Hf3ZrCN3 (I4mm)
functional: PET-OMat-S (machine-learned potential)
Hill shear modulus: 154.0 GPa
Young's modulus E in the Hill approximation: 382.0 GPa
C11: 517.2 GPa
C12: 113.3 GPa
C13: 113.2 GPa
C33: 493.3 GPa

SrAu4P2 (R-3m)
functional: PET-MAD-S 1.6 (machine-learned potential)
Hill shear modulus: 17.12 GPa
Young's modulus E in the Hill approximation: 47.72 GPa
C11: 118.5 GPa
C12: 82.78 GPa
C13: 51.65 GPa
C33: 87.25 GPa

Ba6SnGeO2 (Pmma), 2 + 2 superlattice
functional: SevenNet-l3i5 (machine-learned potential)
Hill shear modulus: 15.84 GPa
Young's modulus E in the Hill approximation: 41.66 GPa
Poisson's ratio (Voigt–Reuss–Hill average): 0.315
longitudinal sound velocity v_l (polycrystalline): 3.344 km/s
v_t (polycrystal): 1.737 km/s
Debye temperature from elastic constants: 180.2 K

AgGa2AsS2 (#22)
functional: r2SCAN
Hill shear modulus: 27.42 GPa
Young's modulus E in the Hill approximation: 72.75 GPa
Poisson's ratio (Voigt–Reuss–Hill average): 0.327
longitudinal sound velocity v_l (polycrystalline): 4.703 km/s
v_t (polycrystal): 2.386 km/s
Debye temperature from elastic constants: 283.3 K

K2CdSiSe4 (#121)
functional: PBEsol
Hill shear modulus: 12.38 GPa
Young's modulus E in the Hill approximation: 31.75 GPa
C11: 40.93 GPa
C12: 13.51 GPa
C13: 10.22 GPa

MnCoF6 (#148)
functional: CHGNet 0.3.0 (machine-learned potential)
Hill shear modulus: 22.16 GPa
Young's modulus E in the Hill approximation: 52.79 GPa
C11: 51.53 GPa
C12: 0.39 GPa
C13: 27.51 GPa
C33: 66.16 GPa

Y2NiGe3 (#191)
functional: PET-OMat-S (machine-learned potential)
Hill shear modulus: 59.70 GPa
Young's modulus E in the Hill approximation: 146.7 GPa
C11: 195.9 GPa
C12: 75.93 GPa
C13: 40.27 GPa
C33: 131.8 GPa

Ca4Au2O (#11)
functional: MACE-MPA-0 (machine-learned potential)
Hill shear modulus: 7.36 GPa
Young's modulus E in the Hill approximation: 20.58 GPa
Poisson's ratio (Voigt–Reuss–Hill average): 0.398
longitudinal sound velocity v_l (polycrystalline): 2.934 km/s
v_t (polycrystal): 1.206 km/s
Debye temperature from elastic constants: 135.9 K

Mg2Zn4Se5Te (#143)
functional: PET-MAD-S 1.6 (machine-learned potential)
Hill shear modulus: 22.60 GPa
Young's modulus E in the Hill approximation: 59.36 GPa
C11: 85.70 GPa
C12: 39.92 GPa
C13: 32.33 GPa
C33: 95.91 GPa

LaNiAl (#12)
functional: MACE-MPA-0 (machine-learned potential)
Hill shear modulus: 24.92 GPa
Young's modulus E in the Hill approximation: 65.28 GPa
Poisson's ratio (Voigt–Reuss–Hill average): 0.310
longitudinal sound velocity v_l (polycrystalline): 3.921 km/s
v_t (polycrystal): 2.058 km/s
Debye temperature from elastic constants: 247.8 K
measured: LaNiAl (phase not stated): Debye temperature = 228 K (calorimetric, heat capacity)

CaBr2 (Pnma)
functional: CHGNet 0.3.0+D3(BJ) (machine-learned potential)
remark: doubtful: it relaxed to a cell whose proportions differ from the given one's by over 8%
Hill shear modulus: 3.96 GPa
Young's modulus E in the Hill approximation: 10.96 GPa
Poisson's ratio (Voigt–Reuss–Hill average): 0.385
longitudinal sound velocity v_l (polycrystalline): 2.503 km/s
v_t (polycrystal): 1.081 km/s
Debye temperature from elastic constants: 113.7 K

Fr8Pd4Bi3Sb (#44)
functional: PET-MAD-S 1.6 (machine-learned potential)
Hill shear modulus: 6.65 GPa
Young's modulus E in the Hill approximation: 17.87 GPa
Poisson's ratio (Voigt–Reuss–Hill average): 0.342
longitudinal sound velocity v_l (polycrystalline): 1.945 km/s
v_t (polycrystal): 0.953 km/s
Debye temperature from elastic constants: 91.73 K

antifluorite Mg2Ge (Fm-3m)
functional: PBEsol
Hill shear modulus: 42.79 GPa
Young's modulus E in the Hill approximation: 101.3 GPa
C11: 113.0 GPa
C12: 23.71 GPa
C44: 41.61 GPa
Poisson's ratio (Voigt–Reuss–Hill average): 0.184
measured: shear modulus = 46.9 GPa (single crystal, isotropic average of measured single-crystal elastic constants), C11 = 118 GPa (single crystal, 298 K, adiabatic), C12 = 23 GPa (sound velocities), C44 = 46.5 GPa

Y2Pt10Cd3Ga (#38)
functional: PET-OMat-S (machine-learned potential)
Hill shear modulus: 50.36 GPa
Young's modulus E in the Hill approximation: 136.3 GPa
Poisson's ratio (Voigt–Reuss–Hill average): 0.353
longitudinal sound velocity v_l (polycrystalline): 3.824 km/s
v_t (polycrystal): 1.821 km/s
Debye temperature from elastic constants: 235.7 K

Sb2S2Se (#166)
functional: LDA
remark: doubtful: it relaxed to a cell whose proportions differ from the given one's by over 8%
Hill shear modulus: 32.36 GPa
Young's modulus E in the Hill approximation: 80.27 GPa
C11: 107.8 GPa
C12: 32.05 GPa
C13: 33.71 GPa
C33: 63.15 GPa

ZrNbAg12Sb2 (I4/mmm), on the lattice of ZrNbPd12Sb2
functional: PET-OMat-S (machine-learned potential)
Hill shear modulus: 42.11 GPa
Young's modulus E in the Hill approximation: 118.0 GPa
C11: 220.1 GPa
C12: 188.8 GPa
C13: 183.7 GPa
C33: 232.9 GPa